HSE06 hybrid DFT run on rhombohedral Br2Sn2Te (No. 166) finished: calculated least direct gap = 1.56 eV, calculated band gap with spin-orbit coupling = 1.42 eV, calculated least direct gap with spin-orbit coupling = 1.42 eV
r2SCAN+U+rVV10 shifted to the HSE06 gap run on RbBa2CrCl8 (P-1) finished: refractive index at 589 nm (at 30° from b) = 1.80, refractive index at 589 nm (at 22° from a) = 1.83, refractive index at 589 nm (at 18° from c) = 1.85
r2SCAN meta-GGA run on hexagonal Ca2Pd (No. 189) finished: interband ε2 (3 eV) = 5.1, interband ε2 (5 eV) = 4.1
r2SCAN meta-GGA run on monoclinic Mg2MnN4Ti (No. 10) finished: formation energy = -1.2 eV/atom
HSE06 hybrid DFT run on Cu2ZnSiS4 (Pc), Ga substituting for Si, 1 in 4 (remark: doubtful: it includes the strain energy of another functional's geometry) finished: substitution energy = 0.9 eV
r2SCAN meta-GGA run on Mn3Ga2 (I4/mmm) finished: magnetic moment = 0.0 μB/atom
HSE06 + SOC run on Cd3ZnTe4 (P-43m) finished: undoped carriers of each sign (900 K) = 2.6e+15 per cm³
r2SCAN meta-GGA run on tetragonal Al2Ge8Sc11 (No. 139) finished: volume = 19 Å³/atom
r2SCAN+rVV10 run on triclinic C11H17Br2InN4OS (No. 2) finished: electron density of states mass = 5.9 m_e, effective density of conduction states at 300 K = 3.6e+20 per cm³, distance to the next conduction band = 0.02 eV, hole mass = 3.4 m_e, hole density of states mass = 3.4 m_e, effective density of valence states at 300 K = 1.6e+20 per cm³
r2SCAN meta-GGA run on tetragonal AgCaF6Sc (No. 102) finished: electron Frohlich coupling = 4.25, electron polaron binding = 218 meV, electron polaron mass = 1.9 m_e, hole Frohlich coupling = 17.2, mean longitudinal polar phonon = 48 meV
r2SCAN+rVV10 run on amorphous As19Te81 (remark: a learned potential made the glass) finished: density = 5.59 g/cm³
DFT-LDA run on tetragonal CFeMgNi2 (No. 123) finished: density of states within about 0.4 eV of the Fermi level = 0.873 states/eV per atom, largest spin moment on one atom = 0.000 μB
r2SCAN+rVV10 run on K2NiF4-type rubidium tetrachlorocadmate finished: electron density of states mass = 0.52 m_e, effective density of conduction states at 300 K = 9.4e+18 per cm³, distance to the next conduction band = 1.92 eV, hole mass = 1.4 m_e, hole density of states mass = 3.0 m_e, effective density of valence states at 300 K = 1.3e+20 per cm³
HSE06 hybrid DFT run on Cd3In2Se3S3 (R3) finished: calculated least direct gap = 1.86 eV, calculated band gap with spin-orbit coupling = 1.73 eV, calculated least direct gap with spin-orbit coupling = 1.73 eV
r2SCAN meta-GGA run on monoclinic ordered FeAs1.5P0.5 (No. 6) finished: hole mass (at 22° from [10−1]) = 1.1 m_e, hole mass (along b) = 2.2 m_e, hole mass (at 15° from [101]) = 2.5 m_e
WC run on orthorhombic HfO8TiZr2 (No. 21), +1.5% equibiaxial strain in (010) finished: calculated band gap = 2.9 eV
r2SCAN meta-GGA run on hexagonal ordered ScSe0.25S0.75 (No. 194) finished: plasma energy = 2.9 eV, root mean square Fermi speed = 0.39 ×10⁶ m/s, states of both spins at Fermi level = 0.39 per eV per atom, electron phonon coupling lambda = 0.37, transport electron phonon coupling = 0.42, phonon energy below which half of the transport coupling lies = 19 meV
r2SCAN meta-GGA run on orthorhombic AgLa3Mg (No. 63) finished: electrons per atom (filled shells, La 5d) = 2.4, band centre from the Fermi level (filled shells, La 5d) = -1.12 eV, electrons per atom (filled shells, La 4f) = 0.1, band centre from the Fermi level (filled shells, La 4f) = -0.77 eV, electrons per atom (filled shells, Ag 4d) = 9.7, band centre from the Fermi level (filled shells, Ag 4d) = -4.71 eV
DFT (PBEsol) run on tetragonal CdSc2Si2 (No. 127) finished: lowest optical phonon at the zone centre (negative if imaginary) = 69.81 cm⁻¹, resistivity from phonons at 300 K (in the basal plane) = 25.27 μΩ cm, resistivity from phonons at 300 K (along c) = 27.21 μΩ cm, electron-phonon coupling constant λ = 0.208, electrons' mean free path at 300 K = 10.37 nm
r2SCAN meta-GGA run on orthorhombic CrPt6W (No. 25) finished: calculated band gap = 0.0 eV
r2SCAN meta-GGA run on rhombohedral Co3InS2Sn (01-12) surface (No. 166), top layer CoInSn, then S and, on the other side, top layer S, then 2 Co finished: mean surface energy = 1.15 J/m², mean tensile surface stress averaged over directions = 0.7 N/m
r2SCAN+rVV10 with HSE06 band edges run on Fm-3m LaTe(100)/Amm2 La4O4Se3(110) contact (remark: this method failed a lab check: a barrier's change between two metals on one substrate) finished: electron barrier = 0.238 eV, hole barrier = 1.99 eV
HSE06 hybrid DFT run on monoclinic Al2As2InP (No. 8) finished: calculated band gap = 1.6 eV
DFT (PBEsol) run on RhSn2 (I4/mcm) finished: volume = 19 Å³/atom [expt.: volume = 19.37 Å³/atom (diffraction)]
HSE06 + SOC run on InSbTe3 (R3m), holes finished: highest power factor over relaxation time (300 K) = 8.0 ×10¹⁰ W/(m K² s), highest power factor over relaxation time (600 K) = 26 ×10¹⁰ W/(m K² s), highest power factor over relaxation time (900 K) = 50 ×10¹⁰ W/(m K² s)
r2SCAN+rVV10 run on P-4m2 AlInAs2(112) [zincblende (110)] with a Fm-3m NaBr(110) overlayer, coincidence cell 3 finished: work of separation = 0.689 J/m², shortest distance across = 2.57 Å, interface dipole = -1.34 eV
r2SCAN meta-GGA run on monoclinic Be11S12Zn2 (No. 5) finished: formation energy = -1.1 eV/atom
r2SCAN shifted to the HSE06 gap run on orthorhombic AgLi3Se2 (No. 72) finished: refractive index at 589 nm (along a) = 2.39, refractive index at 589 nm (along b) = 2.36, refractive index at 589 nm (along c) = 2.35
r2SCAN+rVV10 run on tetragonal BCo2NiY (No. 123) finished: density of states within about 0.2 eV of the Fermi level = 0.151 states/eV per atom
r2SCAN meta-GGA run on La2ScAg2 (P4/mbm) finished: quadrupole coupling size (Sc) = 0.844 MHz, highest NQR line (Sc) = 0.181 MHz, field gradient Vzz (Ag) = 13.3 ×10²¹ V/m², field gradient's asymmetry (Ag) = 0.72
r2SCAN+rVV10 run on C7H7BrN2S (P-1) finished: formation energy = -0.1 eV/atom
r2SCAN+rVV10 with HSE06 band edges run on Sr2ZnP2 (Ibam), Zn vacancy, in the growth that favours it most finished: formation energy with Fermi level in mid gap = 0.44 eV